DFT results

- Ca2Li2STeF2 (P4mm): r2SCAN+rVV10 calculated smallest direct gap 2.676 eV
- Tl₂ZrTeO₆ (R3, No. 146): hybrid DFT (HSE06) calculated band gap 3.07 eV
- Pmn21 Cu2HgSiSe4(110) on I41/amd CaCrO4(110): r2SCAN+rVV10 work of separation 0.400 J/m², shortest distance across 1.99 Å, interface dipole -0.659 eV
- Ba₅SrLa₂Cd₈ (I4/mmm, No. 139): PET-MAD-S 1.6 (machine-learned potential) bulk modulus 29 GPa
- MgNiRh₂N (P4/mmm, No. 123): DFT (r2SCAN) interband ε2 (0.5 eV) 62, interband ε2 (0.75 eV) 57, interband ε2 (1 eV) 37, interband ε2 (1.25 eV) 32, interband ε2 (1.5 eV) 29, interband ε2 (2 eV) 15
- Ti₃Fe₂Co (P4/mmm, No. 123): DFT (r2SCAN) states at the Fermi level 0.48 per eV per atom
- PdSbSe3 (P21/m): r2SCAN+rVV10 colour CIELAB (L*) 78, colour CIELAB (a*) -2, colour CIELAB (b*) 3, colour CIELAB (C*) 4
- L12 Ni₃Si, [110], [001] shear strain component = +6.75%: hybrid DFT (HSE06) lowest optical phonon at the zone centre (negative if imaginary) 167.5 cm⁻¹
- CuNi₂SbO₆ (R3, No. 146): hybrid DFT (HSE06) sizes of the largest moments within atomic spheres (Ni) 1.70 μB, sizes of the largest moments within atomic spheres (Cu) 1.06 μB, sizes of the largest moments within atomic spheres (O) 0.18 μB
- ordered In₀.₅Al₀.₅F₂ (C2/c, No. 15): DFT (r2SCAN) mean electron mass 0.82 electron masses
- Rb2PdCuF6 (Fm-3m): BLYP (remark: doubtful: it includes the strain energy of another functional's geometry) energy of formation -2.26 eV per atom
- CaPdIrO₆ (P-31c, No. 163), at T = 300 K: DFT (r2SCAN) frequency below which heat is carried (50%) 80 cm-1, frequency below which heat is carried (90%) 156 cm-1
- tetragonal CoPt (100)/orthorhombic Y₄C₅ (110) stack: r2SCAN+rVV10 work of separation 3.14 J/m², shortest distance across 2.14 Å, contact potential 1.06 eV
- Bi₂MgF₁₂ (P-1, No. 2): r2SCAN+rVV10 mean phonon frequency (Bi) 152 cm-1, mean phonon frequency (Mg) 328 cm-1, mean phonon frequency (F) 300 cm-1
- La₂PdSb₂ (P6₃mc, No. 186): hybrid DFT (HSE06) calculated band gap 0.00 eV
- SrAlGeF (P4/nmm): DFT (r2SCAN) mean phonon frequency (Sr) 123 cm-1, mean phonon frequency (Al) 259 cm-1, mean phonon frequency (Ge) 152 cm-1, mean phonon frequency (F) 250 cm-1
- ScRuGa₅ (P4/mmm, No. 123): DFT (PBEsol) volume 16.6 Å³ per atom
- C₆H₁₂Cl₂HgN₄O₃ (P-1, No. 2): SevenNet-0+D3(BJ) (machine-learned potential) volume 10.5 Å³ per atom [observed: volume 10.76 Å³/atom (294 K, diffraction)]
- MoO(OH) (P2₁/m, No. 11): r2SCAN+U+rVV10 net moment 0.00 μB per atom
- NiTe₆O₁₃ (R-3, No. 148): r2SCAN+U electron density of states mass 11 m_e, effective density of conduction states at 300 K 8.9e+20 per cm³, distance to the next conduction band of its spin 0.02 eV, hole mass 4.8 m_e, hole density of states mass 9.3 m_e, effective density of valence states at 300 K 7.2e+20 per cm³
- Ba2Sr2As2O (I4/mmm): r2SCAN+SOC (remark: The undoped crystal's own electrons and holes change the coefficient by 10 μV/K or more up to 10¹⁸ per cm³ at 900 K, and the second set's often at heavier doping and lower temperature too. Those values hang on the gap, and on giving electrons and holes the same relaxation time. r2SCAN usually makes a gap too narrow. HSE06 gives these bands a gap of 1.07 eV) undoped conductivity over relaxation time (a, 600 K) 0.0016 ×10¹⁸ per Ω m s, undoped conductivity over relaxation time (a, 900 K) 0.042 ×10¹⁸ per Ω m s, undoped conductivity over relaxation time (c, 600 K) 0.00029 ×10¹⁸ per Ω m s, undoped conductivity over relaxation time (c, 900 K) 0.0071 ×10¹⁸ per Ω m s
- Nb5Cu4Ge4 (I4/m): DFT (r2SCAN) permittivity at 633 nm (ε1) 3.8, permittivity at 633 nm (ε2) 20
- GeBi2Se4 (R-3m), +1.6% biaxial strain in the (0001) plane, other dimensions held: DFT (PBEsol) calculated band gap 0.00 eV
- ZrNbCu₂Ge₄ (P4mm, No. 99): DFT (r2SCAN) resistivity times mean free path along worst axis 82.4 ×10⁻¹⁶ Ω m²